{"formula": "GaAl2P2As", "sg": "#119", "xc": "PBE", "formation energy per atom [eV atom⁻¹]": -0.5}
{"formula": "RbKGe2Cl6", "sg": "#14", "xc": "r2SCAN+rVV10", "net magnetization [μ_B/atom]": 0.0}
{"formula": "RuO(SeO3)", "sg": "#12", "xc": "r2SCAN+rVV10", "formation energy per atom [eV atom⁻¹]": -1.0}
{"formula": "beta-cristobalite SiO2", "sg": "I-42d", "case": "at 2 GPa", "xc": "PET-OMat-S (machine-learned potential)", "volume [Å3/atom]": 14, "measured": "SiO2 (P3221) at ambient pressure: volume = 13.03 Å³/atom (diffraction)"}
{"formula": "Re3P", "sg": "#63", "xc": "PBE", "net magnetization [μ_B/atom]": 0.0}
{"formula": "Ge3Si5", "sg": "#6", "xc": "mBJ", "calculated widest band gap in the vicinity of the Fermi level [eV]": 1.101, "calculated electronic gap between occupied and empty levels [eV]": 1.101}
{"formula": "YFe2O4", "sg": "#11", "xc": "r2SCAN+U", "volume [Å3/atom]": 13}
{"formula": "Zr4CN3", "sg": "#221", "case": "on the lattice of Ti4CN3", "xc": "PBE", "N(E) within ~0.2 eV of EF [states/eV per atom]": 0.234}